Calculated properties

crystal & symmetry & case & method & result & experiment \\
\hline
C14H10N8S2 & No. 2 & - & r2SCAN+rVV10 & electron effective mass at 7° from [11−1] 6.8 m₀; electron effective mass at 24° from [011] 12 m₀ & - \\
Al2Ba3F12 & No. 58 & F self-interstitial (F_i) & r2SCAN with HSE06 band edges & (0/+) defect level above the top of the valence band 1.44 eV; (0/+) defect level below the bottom of the conduction band 7.78 eV; (-/0) defect level above the top of the valence band 2.51 eV; (-/0) defect level below the bottom of the conduction band 6.71 eV & - \\
CGeMn2(20-23) & No. 194 & - & r2SCAN & surface formation energy 1.45 J m-2 & - \\
Ti3CrRh2 & P4/mmm & - & r2SCAN & mean atomic volume 14.4 Å3/atom & - \\
Cu4Si3Y2Zn & No. 115 & - & r2SCAN & CIELAB lightness L* 72; a* value 6; CIELAB b* 0.00; chroma in the CIE L*a*b* colour space 6 & - \\
HfRu2Y & No. 123 & - & r2SCAN & absorption cross section per unit volume of a small sphere in water from 400 to 700 nm 14 μm²/μm³; absorption cross section per unit volume of a small sphere in water from 700 to 1350 nm 7.2 μm²/μm³ & - \\
GeHgK2Te4 & No. 121 & neutral Te monovacancy (V_Te), Te-rich & r2SCAN+rVV10 & E_f 1.29 eV & - \\
SrSiN2 & Cmce & - & HSE06 & calculated smallest direct gap 3.939 eV & SrSiN2 (P21/c): optical gap 4.2 eV (roughly, at an unstated temperature) \\
Al3Zn4 & No. 2 & - & r2SCAN & unscreened free-electron (Drude) plasma energy 11.32 eV; unscreened plasma energy (minimum over polarisation directions) 10.72 eV; lowest plasmon energy 14.19 eV; −ε_1/ε_2 at 633 nm 0.87; solar absorptance of an opaque sample 12 %; light transmittance τ_v of a 10 nm layer 12 % & - \\
Ca3S4Y & No. 65 & - & r2SCAN & electric field gradient (EFG) V_zz at yttrium nuclei -0.02 ×10²¹ V/m² & - \\
Ta2Se/ZnSe(001) interface & - & - & r2SCAN & interfacial energy σ 0.12 J m-2 & - \\
AgSe2Tm & No. 19 & Se-site As (As_Se), site 4a at 0.23 0.58 0.73, in the growth that favours it most & r2SCAN with HSE06 band edges & energy of formation for net charge -1 with the electron chemical potential at the VBM 2.22 eV & - \\